Computed values

Ga3AlNSb3 (space group Pmm2) by DFT-r2SCAN → V/N 23.7 Å3/atom
TiRu₂Ge (space group P4/mmm) by DFT-r2SCAN → V/N 14.0 Å3/atom
Lu₂C₃N₆ (space group R32) by PET-MAD-S 1.6 (machine-learned potential) → V/N 15.3 Å3/atom; vs measured: volume = 15.16 Å³/atom (293 K, diffraction)
CoV₂Ti₈ (space group C2/m) by DFT-r2SCAN → V/N 15.9 Å3/atom
AlNi (space group P2₁3), no spin by DFT-r2SCAN → V/N 12.0 Å3/atom; vs measured: AlNi (Pm-3m): volume = 11.96 Å³/atom (diffraction)
rhombohedral HoOF by MACE-MPA-0+D3(BJ) (machine-learned potential) → V/N 13.1 Å3/atom
Ni₃S (space group Cmcm) by BEEF-vdW → V/N 12.1 Å3/atom
Y5ScNi2Zn4 (space group C2/m), +3% biaxial strain in the (001) plane by HSE12s → V/N 22.0 Å3/atom
ordered AlP₀.₅Sb₀.₅ (space group R3m), -4.5% biaxial strain in the (10-10) plane by DFT-r2SCAN → V/N 23.3 Å3/atom
CuTb₈Ag₈Rb₁₅Cl₄₈ (space group R3m) by r2SCAN+rVV10 → V/N 29.6 Å3/atom
VZr₂C₃ (space group I4/mmm) by DFT (LDA) → V/N 11.2 Å3/atom
ordered Ba₁.₅Sr₀.₅MgSi₂O₇ (space group Cm) by DFT-r2SCAN → V/N 14.9 Å3/atom